TaO (Fm-3m, 8 atoms per cell, diffraction) by measurement -> cell volume 84.03 Å³, or 10.50 Å³ per atom
Na4CuMo3O12 (P-1, Z = 4, diffraction) by measurement -> cell volume 1143 Å³, or 14.29 Å³ per atom
ScInAu2 (Fm-3m, Z = 4, diffraction) by measurement -> cell volume 299.7 Å³, or 18.73 Å³ per atom
Pb5(VO4)3Cl (vanadinite, P63/m, 42 atoms per cell) by measurement -> cell volume 677 Å³, or 16.12 Å³ per atom
Sr3V2O8 (R-3m, hexagonal axes, 39 atoms per cell, powder X-ray diffraction) by measurement -> cell volume 550.1 Å³, or 14.10 Å³ per atom
RuPbO3 (Imma, Z = 4, 25 K, synchrotron X-ray and neutron powder diffraction) by measurement -> cell volume 244.3 Å³, or 12.21 Å³ per atom
Fe3Ge2O8 (P21/c, 52 atoms per cell, diffraction) by measurement -> cell volume 575.3 Å³, or 11.06 Å³ per atom
LaAu (Cmcm, Z = 4) by measurement -> cell volume 211.5 Å³, or 26.43 Å³ per atom
MnFeH4NF6 (Pnc2, Z = 8, diffraction) by measurement -> cell volume 1052 Å³, or 10.11 Å³ per atom